According to HSE06 hybrid DFT, C49-TiSi2(010)/Si0.5Ge0.5(001) contact with W replacing Ti at the interface (1.62×10¹⁴ cm⁻²) (remark: an idealized interface; the same calculation in r2SCAN failed its lab check) has an energy relative to the main interface site (in place of Ti, in the second atomic layer of C49-TiSi2) of 0.00 eV and an energy relative to the main interface site (in place of Ti, in the interior of C49-TiSi2) of 0.88 eV.
At the r2SCAN+rVV10 level, orthorhombic Al2SrSe4 (Cccm) (temperature: 600 K) shows a frequency below which heat is carried (50%) of 46 cm-1 and a frequency below which heat is carried (90%) of 163 cm-1.
At the r2SCAN+rVV10 level, Fm-3m KF(100) on F-43m ZnTe(100) shows a work of separation of 0.364 J/m², a shortest distance across of 2.02 Å and an interface dipole of -2.68 eV.
According to PBE0-1/3, BN (F-43m) has a computed band gap of 7.24 eV. Experiment gives BN (F-43m) a band gap of 6.4 eV (zincblende, 300 K).
At the DFT-LDA level, monoclinic In2C3 (C2/m) shows a computed band gap of 0.00 eV.
At the r2SCAN+rVV10 level, the (10-10) face of 2H-zinc(II) selenide shows a surface ionization energy of 5.93 eV. When ZnSe (F-43m) is measured, the surface ionisation energy is 6.7 eV (approximate value).
At the r2SCAN meta-GGA level, cubic ZrBa6O8 (Fm-3m) shows an energy above hull of 57 meV/atom, a cohesive energy of 5.70 eV/atom and a density of 5.54 g/cm³.
At the r2SCAN+rVV10 level, TiTaCo2 (P4/mmm) shows a density of states within about 0.4 eV of the Fermi level of 0.715 states/eV per atom.
At the r2SCAN meta-GGA level, a dilute Si solute in rock-salt vanadium mononitride (remark: it replaces V; with a chemical potential of -1.42 eV for the replaced atom) shows a heat of solution from its element of -0.09 eV.
According to r2SCAN+rVV10, monoclinic CaCsPS4 (P2_1/m) has a nearest neighbours (P–S) of 2.04 Å, a nearest neighbours (Ca–S) of 2.82 Å and a nearest neighbours (Cs–S) of 3.44 Å.
According to r2SCAN meta-GGA, hexagonal boron phosphide (BP) (P6_3mc) (temperature: 300) has a lattice thermal conductivity in its best direction at 300 K by the Boltzmann equation in r2SCAN of 388.99 W/(m K), a mean lattice thermal conductivity with one isotope of each element at 300 K by the Boltzmann equation in r2SCAN of 389.82 W/(m K), a share of the heat-carrying phonons' scattering that is by four-phonon collisions at 300 K by the Boltzmann equation in r2SCAN of 1.7 %, a free path beyond which half of the heat is carried at 300 K by the Boltzmann equation in r2SCAN of 597.4 nm, a lattice thermal conductivity along a at 300 K by the Boltzmann equation in r2SCAN of 388.99 W/(m K) and a lattice thermal conductivity along b at 300 K by the Boltzmann equation in r2SCAN of 388.99 W/(m K). Experiment gives BP (F-43m) a thermal conductivity of 490 W/(m K).
According to PET-OMat-S (machine-learned potential), SrCa4CdSe6 (C2/m) (-1.2% biaxial strain in the (010) plane) has an energy relative to the unstrained cell of 2.361 meV/atom and a mean in-plane stress, positive in tension of -1.163 GPa.
According to r2SCAN meta-GGA, Hf4C2BiP (P-6m2) has an interband ε2 (0.5 eV) of 41, an interband ε2 (0.75 eV) of 34, an interband ε2 (1 eV) of 44, an interband ε2 (1.25 eV) of 39, an interband ε2 (1.5 eV) of 30 and an interband ε2 (2 eV) of 16.
According to r2SCAN meta-GGA, monoclinic Nb3Hf2P2 (C2/m) has a colour CIELAB (L*) of 77, a colour CIELAB (a*) of 2, a colour CIELAB (b*) of 0.00 and a colour CIELAB (C*) of 2.
At the r2SCAN shifted to the HSE06 gap + spin-orbit coupling level, rhombohedral PbTl2P2O7 (R32) shows an onset of direct absorption at 1 per μm of 4.03 eV, a computed onset above band gap of 0.67 eV, an onset of direct absorption at 10 per μm of 4.43 eV, a direct absorption at 589 nm of 0.00 per μm and an efficiency of an ideal solar cell 0.5 μm thick by direct absorption of 0.0 %.
At the r2SCAN meta-GGA level, cubic CuNiScY (F-43m) shows an energy of formation of -0.28 eV/atom.
According to r2SCAN meta-GGA, BaBiO2Cl (Cmcm) has a field gradient Vzz (Ba) of 3.03 ×10²¹ V/m², a field gradient's asymmetry (Ba) of 0.63, a quadrupole coupling size (Ba) of 17.3 MHz, a highest NQR line (Ba) of 9.18 MHz, a field gradient Vzz (Bi) of -42.1 ×10²¹ V/m² and a field gradient's asymmetry (Bi) of 0.37.
According to r2SCAN meta-GGA, trigonal Mn5Se8 (P-3m1) has a magnetisation of 0.79 T and a spin polarisation at Fermi level of 99 %.
At the r2SCAN meta-GGA level, rhombohedral Mg4S3Te (R3m) shows a hole mass (harmonic mean over directions) of 0.482 m_e.
At the HSE06 hybrid DFT level, electrons in LiPrGe (P-62m) shows a Seebeck coefficient at 900 K (doping 1e+18 per cm³) of -33 μV/K, a Seebeck coefficient at 900 K (doping 1e+19 per cm³) of -39 μV/K, a Seebeck coefficient at 900 K (doping 1e+20 per cm³) of -73 μV/K and a Seebeck coefficient at 900 K (doping 1e+21 per cm³) of -33 μV/K.
At the Eliashberg theory (on r2SCAN's linear response, with PBEsol's spin-orbit correction) level, LaI2 (I4/mmm) (remark: relaxed again to a c axis 6% longer than its try's) shows a Sommerfeld coefficient γ in r2SCAN, with any correction for spin-orbit coupling of 3.17 mJ/(mol K²), a superconducting temperature by anisotropic Eliashberg theory in r2SCAN, with any correction for spin-orbit coupling of 0.0 K, an electron-phonon coupling λ in r2SCAN, with any correction for spin-orbit coupling of 0.19 and a superconducting temperature by isotropic Eliashberg theory in r2SCAN, with any correction for spin-orbit coupling of 0.0 K.
At the r2SCAN+rVV10 level, YSi2(10-10) [P6/mmm] on a SrTiO3(100) [Pm-3m] substrate, lattice match 4 shows a shortest distance across of 1.70 Å and an interface dipole of 0.530 eV.
According to GGA-PBEsol, tetragonal MgSbAlTe4 (I-4) has an energy of formation of -0.29 eV/atom.
At the r2SCAN+rVV10 level, orthorhombic Bi2InSr2 (Cmc2_1) shows a reflectance (450 nm) of 49 %, a reflectance (550 nm) of 47 %, a reflectance (633 nm) of 45 % and a reflectance (650 nm) of 44 %.
At the r2SCAN meta-GGA level, trigonal Ga2Mo3TaC2 (P3m1) shows a mean interband ε2 from 800 to 2500 nm of 36.
According to HISS, orthorhombic InMn2B2 (Cmmm) has a computed band gap of 0.00 eV.
At the PET-OMat-S (machine-learned potential) level, monoclinic NiSr2I (P2_1/m) shows a volume of 33.8 Å³/atom.
According to r2SCAN meta-GGA, rhombohedral YCaSe2 (R-3m) (+1.5% isotropic strain within the (0001) plane) has a reflectance at 589 nm of 7.374 %, a refractive index at 589 nm of 1.173, an extinction coefficient at 589 nm of 0.586, a refractive index at 193 nm of 2.447 and an extinction coefficient at 193 nm of 1.830.
According to r2SCAN meta-GGA, rhombohedral In2MgSiO6 (R3) has a mean electron mass of 0.31 m_e.
At the r2SCAN+rVV10 level, Al2P4S13 (P-1) shows an energy above hull of 0.0 meV/atom, a cohesive energy of 3.76 eV/atom and a density of 2.24 g/cm³.
At the r2SCAN meta-GGA level, hafnon (hafnium orthosilicate) shows a volume of 10.8 Å³/atom. In the lab, HfSiO4 (I41/amd) shows a volume of 10.73 Å³/atom (diffraction).
At the r2SCAN with HSE06 band edges level, Va_Cd in monoclinic CdCa9O10 (C2/m) (at the chemical potential limit most favorable to the defect) (remark: further charges may be stable) shows a formation energy with Fermi level at valence band top (charge +1) of 4.12 eV, a formation energy with Fermi level at valence band top (charge -1) of 4.45 eV and a formation energy with Fermi level at valence band top (charge -2) of 5.92 eV.